Calculated properties

Compound  Symmetry  Functional  Remark  Result  experimental value
Zn₂P₂Se₆ (zinc phosphorus triselenide)  R-3  r2SCAN+rVV10  -  C_v(50 K) 91 J/(mol K); C_v(100 K) 161 J/(mol K); C_v(200 K) 211 J/(mol K); C_v(298 K) 229 J/(mol K); C_v(600 K) 244 J/(mol K); C_v(1000 K) 247 J/(mol K)  -
CsLa₂CuTeS₃  Cmcm  r2SCAN+rVV10  -  C_v(50 K) 83.2 J/(mol K); C_v(100 K) 140.8 J/(mol K); C_v(200 K) 180.0 J/(mol K); C_v(298 K) 189.6 J/(mol K); C_v(600 K) 196.8 J/(mol K); C_v(1000 K) 198.4 J/(mol K)  -
SrPd₃Au₂  P6/mmm  PBEsol+DMFT  -  coefficient of the T-linear term in the electronic heat capacity 4.224 mJ/(mol K²)  -
CaHfNi₁₀  Pmmm  r²SCAN  -  energy above hull (E_hull) 33 meV per atom; energy of cohesion 4.75 eV per atom; total DOS at the Fermi energy 0.75 per eV per atom; Sommerfeld constant without mass enhancement 21.1 mJ/(mol K²); density ρ 8.67 g/cm3; formation enthalpy with spin-orbit coupling -0.172 eV per atom  -
YTiO₃  Cc  r2SCAN+U  -  C_v(50 K) 10.5 J/(mol K); C_v(100 K) 35.5 J/(mol K); C_v(200 K) 76.5 J/(mol K); C_v(298 K) 97.0 J/(mol K); C_v(600 K) 116.5 J/(mol K); C_v(1000 K) 121.5 J/(mol K)  -
LiMnO4  Cmcm  r²SCAN  -  S_vib at 50 K 9.6 J/(mol K); S_vib at 100 K 33.0 J/(mol K); S_vib at 200 K 80.4 J/(mol K); S_vib at 298 K 118.8 J/(mol K); S_vib at 600 K 204.0 J/(mol K); S_vib at 1000 K 274.8 J/(mol K)  -
TiSn₂NbS₈  P3m1  PBEsol+DMFT  -  coefficient of the T-linear term in the electronic heat capacity 7.56 mJ/(mol K²)  -
Ni₂Pd₄As₃  Amm2  r²SCAN  -  energy above hull (E_hull) 32 meV per atom; energy of cohesion 4.14 eV per atom; total DOS at the Fermi energy 0.60 per eV per atom; Sommerfeld constant without mass enhancement 12.78 mJ/(mol K²); density ρ 9.82 g/cm3  -
BaAg2GeSe2S2  C2  r2SCAN+rVV10  -  S_vib at 50 K 63.2 J/(mol K); S_vib at 100 K 141.6 J/(mol K); S_vib at 200 K 252.8 J/(mol K); S_vib at 298 K 325.6 J/(mol K); S_vib at 600 K 460.8 J/(mol K); S_vib at 1000 K 561.6 J/(mol K)  -
Y₄Bi₂TeSe  P2/m  r2SCAN+rVV10  -  energy above hull (E_hull) 46 meV per atom; energy of cohesion 4.91 eV per atom; total DOS at the Fermi energy 0.40 per eV per atom; Sommerfeld constant without mass enhancement 7.44 mJ/(mol K²); density ρ 7.09 g/cm3; formation enthalpy with spin-orbit coupling -1.439 eV per atom  -
ErNi₃Al₉  R32  r²SCAN  -  energy above hull (E_hull) 0.0 meV per atom; total DOS at the Fermi energy 0.17 per eV per atom; Sommerfeld constant without mass enhancement 5.3 mJ/(mol K²); density ρ 4.75 g/cm3  -
Ba₂PdPtCu₆  R-3m  r²SCAN  -  energy above hull (E_hull) 96 meV per atom; energy of cohesion 3.92 eV per atom; total DOS at the Fermi energy 0.09 per eV per atom; Sommerfeld constant without mass enhancement 2.0 mJ/(mol K²); density ρ 7.91 g/cm3; formation enthalpy with spin-orbit coupling -0.196 eV per atom  -
L10 MnPd  P4/mmm  r²SCAN  -  C_v(50 K) 12.6 J/(mol K); C_v(100 K) 32.2 J/(mol K); C_v(200 K) 44.2 J/(mol K); C_v(298 K) 47.2 J/(mol K); C_v(600 K) 49.2 J/(mol K); C_v(1000 K) 49.6 J/(mol K)  -
Hf₂IrIn  P4/mmm  r²SCAN  -  energy above hull (E_hull) 99 meV per atom; energy of cohesion 6.15 eV per atom; total DOS at the Fermi energy 0.58 per eV per atom; Sommerfeld constant without mass enhancement 5.44 mJ/(mol K²); density ρ 14.25 g/cm3; formation enthalpy with spin-orbit coupling -0.595 eV per atom  -
hexagonal-diamond germanium (Ge)  -  r2SCAN, harmonic  -  high-to-low edge ratio of the lowest-lying vibrational band gap at the r2SCAN level (1 if no gap opens) 1; zero-point energy (r2SCAN) 35.5 meV per atom; vibrational entropy S_vib at 298 K (r2SCAN) 31.6 J/(mol K)  Ge (Fd-3m): standard entropy = 31.09 J/(mol K) (298.15 K, evaluated compilation)
SmPtGe₂  Immm  r²SCAN  4f levels left out  energy above hull (E_hull) 0.0 meV per atom; total DOS at the Fermi energy 0.28 per eV per atom; Sommerfeld constant without mass enhancement 2.64 mJ/(mol K²); density ρ 10.3 g/cm3; formation enthalpy with spin-orbit coupling -0.953 eV per atom  -